Calculated properties

Calculations on Sc6AlBi2 [P-62m] with DFT-r2SCAN yield a formation energy from the elements of -0.55 eV atom⁻¹.

Calculations on Ba4InSn [C2/c] with DFT-r2SCAN yield a Ba–In nearest-neighbor distance of 3.60 Å and a Ba–Sn nearest-neighbor distance of 3.66 Å.

Calculations on a nitrogen atom occupying a selenium lattice site (N_Se) in Sr2GaAlSe5 [Cmc21] (4a site at (0, 0.31, 0.29)) with DD-RSH-CAM yield a (+3/+2) thermodynamic transition level above the valence band edge of 0.06 eV, a (+3/+2) thermodynamic transition level below the conduction band edge of 2.59 eV, a (+2/+1) thermodynamic transition level above the valence band edge of 0.38 eV, a (+2/+1) thermodynamic transition level below the conduction band edge of 2.28 eV, a (+1/0) thermodynamic transition level above the valence band edge of 1.07 eV and a (+1/0) thermodynamic transition level below the conduction band edge of 1.58 eV.

Calculations on NbWTi2C4 [R3m] with DFT-HSE06 yield a theoretical Eg of 0.00 eV.

Calculations on ZrCo [Cmcm] with r2SCAN+rVV10 yield a total magnetic moment per atom of 0.00 μ_B/atom.

Calculations on LaIr2Zn2B [P4/mmm] with DFT-r2SCAN yield a plasma energy ħω_p of 2.80 eV, an RMS Fermi velocity of 5.15 ×10⁵ m/s, a product of electrical resistivity ρ and carrier mean free path λ of 34.1 ×10⁻¹⁶ Ω m², a ħω_p,min of 2.66 eV, a largest intraband plasma frequency of 3.05 eV and an electrical resistivity times electron mean free path (ρ·λ) for transport along the best axis of 30.4 ×10⁻¹⁶ Ω m².

With DFT-HSE06, we obtain for ZnS [I4/m] a theoretical direct band gap of 3.356 eV. As measured, ZnS (zincblende, F-43m) has a band gap of 3.8 eV (direct).

With vdW-DF3-opt2, we obtain for MgB4 [Pnma] a lattice constant a of 5.475 Å, a lattice parameter b of 4.388 Å and a length of lattice vector c of 7.383 Å. Experimentally, it has a = 5.464, b = 4.428, c = 7.472 Å (diffraction, on the paper's own axes).

With DFT-PBEsol, we obtain for MoNiSi [Pnma] a cell volume per atom of 12.4 Å^3/atom.

Calculations on NbW2 [P-3m1] with DFT-r2SCAN yield an absorptive part of the interband relative permittivity at 0.5 eV of 35, an absorptive part of the interband relative permittivity at 0.75 eV of 31, an absorptive part of the interband relative permittivity at 1 eV of 29, an absorptive part of the interband relative permittivity at 1.25 eV of 32, an absorptive part of the interband relative permittivity at 1.5 eV of 29 and an absorptive part of the interband relative permittivity at 2 eV of 22.

With r2SCAN+rVV10, we obtain for TaTe2 [C2/m] a G of 19.5 GPa, a Young's modulus of 49.4 GPa, a Poisson ratio of 0.26, a density ρ of 8.76 g/cm3, a hydrostatic bulk modulus of 29.0 GPa and an AU of 6.9. As measured, TaTe2 (phase not stated) has a density of 9.4 g/cm³ (monoclinic).

Calculations on Mn5As4 [I4/m] with DFT-r2SCAN yield a G of 27.7 GPa, a Young's modulus of 68.4 GPa, a Poisson ratio of 0.24, a density ρ of 5.90 g/cm3, a hydrostatic bulk modulus of 42.8 GPa and an AU of 1.1.